[GGA-PBE] KMgAs (P63/mmc): volume = 30.3 Å³ per atom
[HSE06 hybrid DFT] tetragonal Cu2Hg2AsI3 (P-4m2): volume = 31.7 Å³ per atom
[PET-OMAD-S (machine-learned potential)] hexagonal close-packed potassium metal: volume = 71.0 Å³ per atom [experiment: K (Im-3m): volume = 71.77 Å³/atom (66 K, diffraction)]
[r2SCAN+rVV10] tetragonal SrGa2Al6 (P4/mmm): volume = 18.6 Å³ per atom
[PET-OMAD-S (machine-learned potential)] L12 ScPt3 (Pm-3m): volume = 15.4 Å³ per atom [experiment: volume = 15.50 Å³/atom (diffraction)]
[r2SCAN+rVV10] triclinic PbP2O6 (P-1): volume = 14.6 Å³ per atom [experiment: PbP2O6 (P21/c): volume = 13.91 Å³/atom (diffraction)]
[r2SCAN+U] trigonal NaFe2F6 (P321): volume = 12.7 Å³ per atom
[GGA-PBE] tetragonal ScAu2 (I4/mmm): volume = 18.6 Å³ per atom
[r2SCAN meta-GGA] CaRh2Ge2 (I4/mmm): volume = 17.9 Å³ per atom
[PET-OMAD-S (machine-learned potential)] Cr3Si-type Ti3Pt: volume = 15.4 Å³ per atom [experiment: volume = 15.91 Å³/atom (diffraction)]
[GGA-PBE] hexagonal lithium peroxide (P6_3/mmc), at 3 GPa: volume = 8.0 Å³ per atom [experiment: LiO (P63/mmc) at ambient pressure: volume = 8.47 Å³/atom (diffraction)]
[r2SCAN meta-GGA] La2YbTh2 (R-3m): volume = 34.9 Å³ per atom
[r2SCAN+rVV10] cubic RbAuBr6 (F-43m): volume = 33.7 Å³ per atom
[GGA-PBEsol] trigonal ordered Sc0.5Al0.5N (P3m1): volume = 12.3 Å³ per atom
[GGA-PBEsol] AlBNAs (R3m), at 2 GPa: volume = 12.2 Å³ per atom
[r2SCAN meta-GGA] hexagonal Li6AsSeI (P6_3mc): volume = 20.4 Å³ per atom
[r2SCAN+D4] PI5Cl3 (P-1): volume = 40.6 Å³ per atom
[r2SCAN meta-GGA] A15 Nb3Pt (Pm-3n): volume = 17.3 Å³ per atom [experiment: volume = 17.16 Å³/atom (diffraction)]
[r2SCAN meta-GGA] cubic Zn4TeBr6 (F-43m): volume = 35.1 Å³ per atom
[GGA-PBEsol] CuAu-type In0.5Ga0.5P, -1% biaxial strain in the (001) plane: volume = 22.4 Å³ per atom
[HSEsol] orthorhombic Cs2MgPd2Se4 (Fmmm): volume = 29.7 Å³ per atom
[r2SCAN meta-GGA] orthorhombic ReAlSi (Pnma): volume = 13.4 Å³ per atom
[HSE06 hybrid DFT] monoclinic Si2O3(SO4) (C2): volume = 14.5 Å³ per atom
[r2SCAN+U] Ca3FeO4 (R-3m): volume = 12.7 Å³ per atom